Formula, Space group, Case, Theory, Remark, Result, experiment
Zn2Sn, Cmcm, -, DFT-r2SCAN, -, interband ε2 (0.5 eV) 101; interband ε2 (0.75 eV) 86; interband ε2 (1 eV) 69; interband ε2 (1.25 eV) 65; interband ε2 (1.5 eV) 60; interband ε2 (2 eV) 30, -
AlAs (110) deposited on rhombohedral MoS2 (0001), -, -, r²SCAN+rVV10, -, work of separation 0.25 J/m²; shortest distance across 3.45 Å; interface dipole -0.11 eV, -
Pd10CoNi, I4/mmm, -, PET-OMat-S (machine-learned potential), without LO-TO splitting, highest zone-center phonon 231 cm-1, -
kesterite Cu2ZnSnSe4, -, 4.5 GPa, DFT-r2SCAN, -, lattice constant a 5.585 Å; lattice constant c 11.16 Å; density 5.985 g/cm³; mean distance to the nearest neighbour 2.390 Å; shortest distance from Sn to its first shell of neighbours 2.545 Å; longest distance from Sn to its first shell of neighbours 2.545 Å, "Cu2ZnSnSe4 (I-4) at ambient pressure: a = 5.692, c = 11.344 Å (powder X-ray diffraction); Cu2ZnSnSe4 (tetragonal, I-4) at ambient pressure: density 5.62 g/cm³ (experimental)"
Ca3Zr2O7, Cmcm, -, DFT-r2SCAN, -, density 4.20 g/cm³, -
SrAg2In, P63/mmc, -, DFT-r2SCAN, -, plasma frequency 5.54 eV; rms Fermi velocity 8.56 ×10⁵ m/s; resistivity times mean free path 14.7 ×10⁻¹⁶ Ω m²; lowest plasma frequency 3.86 eV; highest plasma frequency 6.21 eV; resistivity times mean free path along best axis 12.5 ×10⁻¹⁶ Ω m², -
Bi3RuSc2O9, P-3m1, -, PBEsol+DMFT, -, largest lasting moment of a d shell in the paramagnet 0.894 μB; largest instantaneous moment of a d shell 1.471 μB, -
wurtzite BAs, P63mc, temperature: 300, DFT-r2SCAN, -, lattice thermal conductivity along c at 300 K by the Boltzmann equation in r2SCAN 885.46 W/(m K), "BAs (zincblende, F-43m): thermal conductivity 1180 W/(m K) (single crystal, 298 K, isotopically pure 11B, highest of many spots, time-domain thermoreflectance)"
Mn2Au3Al, P4mm, "(110) surface, 9.5 Å film", DFT-PBEsol, -, work function 4.75 eV, -
K2NaGdCl6, Fm-3m, -, r²SCAN+rVV10, -, nearest neighbours (Gd–Cl) 2.63 Å; nearest neighbours (Na–Cl) 2.65 Å; nearest neighbours (K–Cl) 3.73 Å, -
Mg2AgAl, Pmmm, -, DFT-r2SCAN, -, "electrons per atom (filled shells, Ag 4d) 9.9; band centre from the Fermi level (filled shells, Ag 4d) -5.56 eV; electrons per atom (filled shells, Al 3p) 3.0; band centre from the Fermi level (filled shells, Al 3p) -3.03 eV", -
SrCuP, P63/mmc, -, r²SCAN + SOC, "The undoped crystal's own electrons and holes change the coefficient by 10 μV/K or more up to 10²⁰ per cm³ at 300 K, up to 10²⁰ at 600 K and up to 10²⁰ at 900 K, and the second set's often at heavier doping and lower temperature too. Those values hang on the overlap, and on giving electrons and holes the same relaxation time. r2SCAN can close a real gap. HSE06 gives these bands a gap of 0.35 eV", "undoped Seebeck coefficient (a, 300 K) 7 μV/K; undoped Seebeck coefficient (a, 600 K) 20 μV/K; undoped Seebeck coefficient (a, 900 K) 27 μV/K; undoped Seebeck coefficient (c, 300 K) -40 μV/K; undoped Seebeck coefficient (c, 600 K) -59 μV/K; undoped Seebeck coefficient (c, 900 K) -84 μV/K", -
Ta3Ni20B6, Fm-3m, -, DFT-r2SCAN, -, mean Bader basin volume (Ta) 12.5 Å³; mean Bader basin volume (Ni) 10.4 Å³; mean Bader basin volume (B) 7.2 Å³, -
CrTa2Se2S4, R3m, -, r²SCAN+rVV10, -, field gradient Vzz (Cr) -4.43 ×10²¹ V/m²; field gradient's asymmetry (Cr) 0.71; quadrupole coupling size (Cr) 16.1 MHz; highest NQR line (Cr) 8.68 MHz, -
BaCaSi2, Pmc21, -, DFT-r2SCAN, -, absorption of a small sphere in water (400 to 700 nm) 12 μm²/μm³; absorption of a small sphere in water (700 to 1350 nm) 5.3 μm²/μm³, -
Al2Ge2O7, C2/c, -, DFT-r2SCAN, -, specific heat at 300 K 0.593 J/(g K), -
GeAsTe3(0001) slab, P-31m, "terminated by 3 Te, with Ge beneath", r²SCAN+rVV10, -, cleavage energy 19.1 meV/Å²; tensile surface stress averaged over directions 0.2 N/m, -
BaCdZn2F8, P-1, -, DFT-r2SCAN, -, hole mass (at 30° from a) 4.5 m_e; hole mass (at 26° from the normal to the ac plane) 10 m_e; hole mass (along [1−11]) 37 m_e, -
FeHfF6, Immm, -, GW (G0W0 from r²SCAN), -, calculated band gap 5.27 eV, -
tetragonal BaSnF4, -, -, r²SCAN+rVV10, -, field gradient Vzz (Ba) 2.14 ×10²¹ V/m²; field gradient's asymmetry (Ba) 0.00; quadrupole coupling size (Ba) 12.2 MHz; highest NQR line (Ba) 6.10 MHz; field gradient Vzz (Sn) -26.0 ×10²¹ V/m²; field gradient's asymmetry (Sn) 0.00, -
BaPt2Cd, R-3m, -, WC, -, density of states within about 0.2 eV of the Fermi level 0.459 states/eV per atom; mean Fermi velocity 6.393 10⁵ m/s, -
CeRu2Si2, I4/mmm, -, HSEsol, -, formation energy -1.09 eV/atom, -
Pnma Pt2Ge3(100) on P-3m1 SrMg2N2(0001), -, -, r²SCAN+rVV10, this method failed a lab check: work of separation, work of separation 1.86 J/m², -
Cs3Ga2F9, P63/mmc, -, DFT-r2SCAN, -, electron Frohlich coupling 5.04; electron polaron binding 155 meV; electron polaron mass 2.1 m_e; mean longitudinal polar phonon 29 meV, -
Ca2Ir2InSn3(001) slab, Cm, "Sn-terminated, with CaIr and Sn beneath", DFT-r2SCAN, -, work function 4.15 eV, -
CsRbTiTe3, C2/m, -, r²SCAN + SOC, -, r2SCAN gap with the coupling 0.86 eV, -
LuMnSi, Pnma, -, DFT-r2SCAN, -, largest atomic moment 3.49 μB; magnetisation 0.00 T; size of the spin polarisation at Fermi level 0.00 %; lead of parallel spins over the best other order -123 meV per magnetic atom, "ordered moment 2.18 μB (for Mn, at 2 K, by neutron diffraction)"
Hg2RuF6, C2/m, -, r²SCAN+rVV10, -, "sizes of spin moments (with spin-orbit coupling, Ru) 1.46 μB", -
Mg2SSe, P-4m2, +2.4% axial strain in the [001] direction, PET-MAD-S 1.6 (machine-learned potential), -, volume 24.6 Å³/atom, -
LaWBO6, P21, -, DFT-r2SCAN, -, volume 12.8 Å³/atom, -
V2Ni5Pd5, Pmmm, -, PET-OMat-S (machine-learned potential), -, bulk modulus 181 GPa, -
AlGeP, P3m1, free carriers (electrons), HSE06 + SOC, -, Seebeck coefficient at 900 K (doping 1e+18 per cm³) -659 μV/K; Seebeck coefficient at 900 K (doping 1e+19 per cm³) -465 μV/K; Seebeck coefficient at 900 K (doping 1e+20 per cm³) -272 μV/K; Seebeck coefficient at 900 K (doping 1e+21 per cm³) -115 μV/K, -